DFT results

| Compound | Space group | System | lab value | Method | Remark | Result |
|---|---|---|---|---|---|---|
| Bi₂O₂Se | I4/mmm, No. 139 | at 2.5 GPa | Bi2O2Se (I4/mmm) at ambient pressure: linear thermal expansion coefficient 28.2 10⁻⁶/K (along c, 298 to 398 K, X-ray diffraction) | PBEsol | - | min. optical phonon freq. at Γ (imag. as negative) 70.48 cm⁻¹; direction-averaged CLTE at room temperature 13.43 10⁻⁶/K; basal-plane linear expansion coefficient α⊥ at room temperature 12.31 10⁻⁶/K; linear thermal expansion coefficient parallel to the c axis at room temperature 15.67 10⁻⁶/K; average Grüneisen parameter at room temperature 1.894; CP(T = 300 K) 114.05 J/(mol K) |
| PtLaP | P6₃/mmc, No. 194 | - | - | r2SCAN | - | energy above the hull (EAH) 0.0 meV per atom; cohesive energy of the solid 5.89 eV/atom; density of states at the Fermi level 0.28 per eV per atom; band-structure Sommerfeld coefficient γ_band 2.01 mJ/(mol K²); ρ 9.52 g/cm³; energy of formation including the spin-orbit interaction -1.537 eV/atom |
| Ba2HfVO6 | I4/mmm | - | - | r2SCAN+U | - | constant-volume heat capacity (Cv, 50 K) 37 J/(mol K); constant-volume heat capacity (Cv, 100 K) 96 J/(mol K); constant-volume heat capacity (Cv, 200 K) 171 J/(mol K); constant-volume heat capacity (Cv, 298 K) 205 J/(mol K); constant-volume heat capacity (Cv, 600 K) 236 J/(mol K); constant-volume heat capacity (Cv, 1000 K) 244 J/(mol K) |
| Ta4WMo | P4/mmm | - | - | r2SCAN | - | energy above the hull (EAH) 3 meV per atom; cohesive energy of the solid 7.69 eV/atom; density of states at the Fermi level 0.90 per eV per atom; band-structure Sommerfeld coefficient γ_band 12.72 mJ/(mol K²); ρ 16.17 g/cm³; energy of formation including the spin-orbit interaction -0.121 eV/atom |
| Ni₆GeAs | P4/mmm, No. 123 | - | - | r2SCAN | - | energy above the hull (EAH) 34 meV per atom; cohesive energy of the solid 4.52 eV/atom; density of states at the Fermi level 0.56 per eV per atom; band-structure Sommerfeld coefficient γ_band 10.48 mJ/(mol K²); ρ 9.35 g/cm³ |
| LaSc2In2N5 | C2/m | - | - | r2SCAN | - | min. optical phonon freq. at Γ (imag. as negative) 88.26 cm⁻¹; direction-averaged CLTE at room temperature 10.93 10⁻⁶/K; average Grüneisen parameter at room temperature 2.005; CP(T = 300 K) 210.2 J/(mol K); S at 298.15 K 228.9 J/(mol K) |
| SnZr₄ | Imma, No. 74 | - | - | r2SCAN | - | energy above the hull (EAH) 105 meV per atom; cohesive energy of the solid 5.44 eV/atom; density of states at the Fermi level 0.88 per eV per atom; band-structure Sommerfeld coefficient γ_band 10.40 mJ/(mol K²); ρ 7.20 g/cm³; energy of formation including the spin-orbit interaction -0.233 eV/atom |
| Al₆Pt₂FeMn₃ | I4mm, No. 107 | - | - | PBEsol+DMFT | - | Sommerfeld coefficient γ 97.20 mJ/(mol K²) |
| herbertsmithite (Cu₃ZnO₆H₆Cl₂) | - | - | - | r2SCAN | - | constant-volume heat capacity (Cv, 50 K) 54 J/(mol K); constant-volume heat capacity (Cv, 100 K) 128 J/(mol K); constant-volume heat capacity (Cv, 200 K) 223 J/(mol K); constant-volume heat capacity (Cv, 298 K) 281 J/(mol K); constant-volume heat capacity (Cv, 600 K) 356 J/(mol K); constant-volume heat capacity (Cv, 1000 K) 391 J/(mol K) |
| Zr₂CS MAX phase | - | - | density 6.2 g/cm³ | r2SCAN | - | energy above the hull (EAH) 0.0 meV per atom; cohesive energy of the solid 7.04 eV/atom; density of states at the Fermi level 0.17 per eV per atom; band-structure Sommerfeld coefficient γ_band 1.64 mJ/(mol K²); ρ 6.06 g/cm³ |
| Ru₂HfGe | P4/mmm, No. 123 | - | - | r2SCAN | doubtful: the result may have an error that comes from the set-up or the analysis | CP(T = 300 K) 95.52 J/(mol K); S at 298.15 K 128.16 J/(mol K) |
| Mg3HgO4 | Cmmm | - | - | PBEsol | - | min. optical phonon freq. at Γ (imag. as negative) 98.44 cm⁻¹; direction-averaged CLTE at room temperature 13.62 10⁻⁶/K; average Grüneisen parameter at room temperature 1.921; CP(T = 300 K) 168.96 J/(mol K); S at 298.15 K 171.12 J/(mol K) |
| (11-20) NiBa₂P surface | R3m, No. 160 | 4.1 Å film | - | PBEsol+DMFT | - | Sommerfeld coefficient γ 3.348 mJ/(mol K²) |
| a-Sn₀.₆₆Zn₀.₂₇Hf₀.₀₇Ox | - | - | - | r2SCAN+rVV10 | a learned potential made the glass | phonon entropy Sph (T = 300 K) 2.45 k_B per atom; zero-point energy 66.5 meV per atom |
| antiperovskite InCo₃N | - | - | - | r2SCAN | - | energy above the hull (EAH) 41 meV per atom; cohesive energy of the solid 4.27 eV/atom; density of states at the Fermi level 0.31 per eV per atom; band-structure Sommerfeld coefficient γ_band 3.70 mJ/(mol K²); ρ 9.10 g/cm³ |
| GaSr₅Si₂ | I4/mcm, No. 140 | - | - | r2SCAN | - | energy above the hull (EAH) 25 meV per atom; cohesive energy of the solid 3.09 eV/atom; density of states at the Fermi level 0.43 per eV per atom; band-structure Sommerfeld coefficient γ_band 8.16 mJ/(mol K²); ρ 3.48 g/cm³ |
| TaAg₃Se₂Te₂ | Cmm2, No. 35 | - | - | PBEsol | - | min. optical phonon freq. at Γ (imag. as negative) 38.17 cm⁻¹; mean electronic dielectric constant ε∞ 6.638; direction-averaged CLTE at room temperature 11.63 10⁻⁶/K; average Grüneisen parameter at room temperature 0.639; CP(T = 300 K) 193.60 J/(mol K); S at 298.15 K 343.04 J/(mol K) |
| Ca2Rh2In | P4/mbm | - | - | r2SCAN | - | energy above the hull (EAH) 20 meV per atom; cohesive energy of the solid 4.04 eV/atom; density of states at the Fermi level 0.32 per eV per atom; band-structure Sommerfeld coefficient γ_band 3.75 mJ/(mol K²); ρ 6.19 g/cm³ |
| Sn₅AuCo₄ | P4/mmm, No. 123 | on the lattice of Co4AuGa5 | - | PBEsol+DMFT | - | Sommerfeld coefficient γ 15.37 mJ/(mol K²) |
| CaMg2Cu4 | I4/mcm | - | - | r2SCAN | - | energy above the hull (EAH) 51 meV per atom; cohesive energy of the solid 3.09 eV/atom; density of states at the Fermi level 0.41 per eV per atom; band-structure Sommerfeld coefficient γ_band 6.79 mJ/(mol K²); ρ 4.72 g/cm³ |
| Zn₆Ag₂Cu | C2/c, No. 15 | - | - | r2SCAN | - | energy above the hull (EAH) 68 meV per atom; cohesive energy of the solid 2.05 eV/atom; density of states at the Fermi level 0.21 per eV per atom; band-structure Sommerfeld coefficient γ_band 4.32 mJ/(mol K²); ρ 8.31 g/cm³ |
| ZrScSi | P4/nmm, No. 129 | - | - | r2SCAN | - | energy above the hull (EAH) 109 meV per atom; cohesive energy of the solid 5.46 eV/atom; density of states at the Fermi level 0.64 per eV per atom; band-structure Sommerfeld coefficient γ_band 4.53 mJ/(mol K²); ρ 4.43 g/cm³ |
| Ti₅N₃H₂ | R-3m, No. 166 | - | - | r2SCAN | - | energy above the hull (EAH) 59 meV per atom; cohesive energy of the solid 5.62 eV/atom; density of states at the Fermi level 0.47 per eV per atom; band-structure Sommerfeld coefficient γ_band 11.2 mJ/(mol K²); ρ 5.02 g/cm³ |
| Sn₂MnLa₆S₁₄ | P3, No. 143 | - | - | r2SCAN | - | constant-volume heat capacity (Cv, 50 K) 166 J/(mol K); constant-volume heat capacity (Cv, 100 K) 345 J/(mol K); constant-volume heat capacity (Cv, 200 K) 490 J/(mol K); constant-volume heat capacity (Cv, 298 K) 531 J/(mol K); constant-volume heat capacity (Cv, 600 K) 564 J/(mol K); constant-volume heat capacity (Cv, 1000 K) 570 J/(mol K) |